DFT results

## orthorhombic AuCa [Pnma, No. 62], pH: 7
a Pourbaix diagram (r²SCAN, with tabulated energies of ions and oxides) results
Pourbaix decomposition energy at pH 7 and 1.23 V: 3.01 eV/atom
dissolved plus gaseous atom fraction on an O- and H-free basis (pH = 7, E = 1.23 V): 50 %
volume ratio of oxygen-containing solid products to the parent phase at pH 7 and 1.23 V: 0.0

## monoclinic Ag₂Cu₂Ga₆O₉ [P2₁/m, No. 11], pH: 7
a Pourbaix diagram (r²SCAN, with tabulated energies of ions and oxides) results
Pourbaix decomposition energy at pH 7 and 1.23 V: 0.23 eV/atom
dissolved plus gaseous atom fraction on an O- and H-free basis (pH = 7, E = 1.23 V): 20 %
volume ratio of oxygen-containing solid products to the parent phase at pH 7 and 1.23 V: 0.9

## tetragonal chromic arsenate [I4₁md, No. 109], pH: 7
a Pourbaix diagram (r²SCAN+U, with tabulated energies of ions and oxides) results
Pourbaix decomposition energy at pH 7 and 1.23 V: 0.23 eV/atom
dissolved plus gaseous atom fraction on an O- and H-free basis (pH = 7, E = 1.23 V): 100 %
volume ratio of oxygen-containing solid products to the parent phase at pH 7 and 1.23 V: 0.0

## monoclinic Co₃H₄Mn₂O₁₀ [Cm, No. 8], pH: 7
a Pourbaix diagram (r²SCAN+rVV10, with tabulated energies of ions and oxides) results
Pourbaix decomposition energy at pH 7 and 1.23 V: 0.00 eV/atom
dissolved plus gaseous atom fraction on an O- and H-free basis (pH = 7, E = 1.23 V): 0.0 %
volume ratio of oxygen-containing solid products to the parent phase at pH 7 and 1.23 V: 0.0

## tetragonal BNa₂Pt₂ [P4/mbm, No. 127], pH: 7
a Pourbaix diagram (r²SCAN, with tabulated energies of ions and oxides) results
Pourbaix decomposition energy at pH 7 and 1.23 V: 2.84 eV/atom
dissolved plus gaseous atom fraction on an O- and H-free basis (pH = 7, E = 1.23 V): 60 %
volume ratio of oxygen-containing solid products to the parent phase at pH 7 and 1.23 V: 0.8

## perovskite calcium manganese oxide [Pnma, No. 62], pH: 7
a Pourbaix diagram (r²SCAN, with tabulated energies of ions and oxides) results
Pourbaix decomposition energy at pH 7 and 1.23 V: 0.16 eV/atom
dissolved plus gaseous atom fraction on an O- and H-free basis (pH = 7, E = 1.23 V): 50 %
volume ratio of oxygen-containing solid products to the parent phase at pH 7 and 1.23 V: 0.5

## monoclinic Ag₂Mn₃O₈ [C2, No. 5], pH: 7
a Pourbaix diagram (r²SCAN+U, with tabulated energies of ions and oxides) results
Pourbaix decomposition energy at pH 7 and 1.23 V: 0.04 eV/atom
dissolved plus gaseous atom fraction on an O- and H-free basis (pH = 7, E = 1.23 V): 40 %
volume ratio of oxygen-containing solid products to the parent phase at pH 7 and 1.23 V: 0.6

## rhombohedral Fe₅NaO₈ [R3m, No. 160], pH: 7
a Pourbaix diagram (r²SCAN+U, with tabulated energies of ions and oxides) results
Pourbaix decomposition energy at pH 7 and 1.23 V: 0.11 eV/atom
dissolved plus gaseous atom fraction on an O- and H-free basis (pH = 7, E = 1.23 V): 17 %
volume ratio of oxygen-containing solid products to the parent phase at pH 7 and 1.23 V: 0.8